Computed values

hcp Ga / r2SCAN / calculated Eg 0.00 eV [experiment: Ga (Cmce): band gap 0 eV (a metal, no gap)]
Zn4Se2TeS in I-42m, no. 121 / r2SCAN / crystallographic density Dx 5.176 g/cc / average distance from each atom to its closest neighbor 2.413 Å / unit-cell parameter a 5.711 Å / c-axis lattice parameter 11.39 Å / average distance from Te to its 4 nearest neighbors 2.611 Å / average distance from S to its 4 nearest neighbors 2.351 Å
LiGeBr3 in Pnma / r²SCAN+rVV10 / electron effective mass 0.95 mₑ
Sr2NbO4 in I4/mmm, no. 139 / r²SCAN+rVV10 / maximum local moment m_max 0.31 μB / saturation magnetic polarisation Js 0.00 T / Fermi-level spin polarization magnitude 0.0 % / ferromagnetic stabilization energy relative to the lowest competing magnetic order -8 meV per magnetic atom
KSr5Pt6 in P-6m2 / r²SCAN+rVV10 / volume per atom 27.3 A^3/atom
Rb2FeCl6 in Fm-3m, no. 225 / r²SCAN+U+rVV10 / crystallographic density Dx 3.16 g/cc / electronic density of states at the Fermi level N(EF) 0.47 per eV per atom
Rb2CrO4 in P-3m1 / r2SCAN / calculated smallest valence-to-conduction band separation at the same k-point 3.46 eV
Na3SeF in Pm-3m, no. 221 / r²SCAN+rVV10 / total magnetic moment per atom 0.00 μB/atom
2H graphite (C), -1.2% biaxial strain in the (0001) plane / optB88-vdW / volume per atom 8.6 A^3/atom [experiment: unstrained C (P63/mmc): volume 8.82 Å³/atom (diffraction)]
Ba2Cd in I4/mmm, no. 139, wavelength: 633, thickness: 10 / r2SCAN / CIE 1976 colour parameter b* 8 / chroma in the L*a*b* color space 9 / solar-weighted absorptance of a planar surface 43 % / T_vis (daylight, 10 nm thick film) 53 % / energy width of the hyperbolic regime 0.00 eV / reflectance difference between polarizations at 633 nm 10 points
Ba2GaSbO6 in Fm-3m, no. 225 / r2SCAN / crystallographic density Dx 7.13 g/cc / cohesive energy Ec 5.07 eV/atom
CsMnFeAs2 in P4_2/mmc, no. 131 / r2SCAN / volume per atom 25.6 A^3/atom